First-principles data

Task: estimate the HSE06 result for clinopyroxene MgGeO3.
Answer: calculated band gap 4.59 eV
In the lab, MgGeO3 (Pbca) shows an optical gap of 5.68 eV (polycrystal, 295 K, diffuse reflectance).

Task: estimate the r2SCAN+rVV10 result for monoclinic C7H4S3 in #15.
Answer: calculated band gap 1.82 eV

Q: What does HSE06 give for monoclinic Cu2ZnSnSeS3 in #8?
A: The calculated band gap is 1.00 eV.

Task: estimate the LDA result for tetragonal BaMg3La2 in #123 (under uniaxial strain of -1.5% in the [110] direction).
Answer: calculated band gap 0.00 eV